Calculated properties

SrHgSn (space group P63mc, no. 186), pH: 7; a Pourbaix diagram (r²SCAN, with tabulated energies of ions and oxides); energy above the Pourbaix hull at pH = 7 and E = 1.23 V: 4.00 eV atom⁻¹; fraction of non-O, non-H atoms dissolved or released as gas at pH 7 and 1.23 V: 67 %; volume of oxygen-bearing solid decomposition products relative to the original volume at 1.23 V and pH 7: 0.4
pyroxene-type BiGaO3, pH: 7; a Pourbaix diagram (r²SCAN, with tabulated energies of ions and oxides); energy above the Pourbaix hull at pH = 7 and E = 1.23 V: 0.02 eV atom⁻¹; fraction of non-O, non-H atoms dissolved or released as gas at pH 7 and 1.23 V: 0.00 %; volume of oxygen-bearing solid decomposition products relative to the original volume at 1.23 V and pH 7: 1.0
Sc2BiO (space group P4/nmm, no. 129), pH: 7; a Pourbaix diagram (r²SCAN+rVV10, with tabulated energies of ions and oxides); energy above the Pourbaix hull at pH = 7 and E = 1.23 V: 3.38 eV atom⁻¹; fraction of non-O, non-H atoms dissolved or released as gas at pH 7 and 1.23 V: 0.00 %; volume of oxygen-bearing solid decomposition products relative to the original volume at 1.23 V and pH 7: 1.4
Ag2CuSbSe4 (space group I-4), pH: 7; a Pourbaix diagram (r²SCAN+rVV10, with tabulated energies of ions and oxides); energy above the Pourbaix hull at pH = 7 and E = 1.23 V: 2.41 eV atom⁻¹; fraction of non-O, non-H atoms dissolved or released as gas at pH 7 and 1.23 V: 88 %; volume of oxygen-bearing solid decomposition products relative to the original volume at 1.23 V and pH 7: 0.1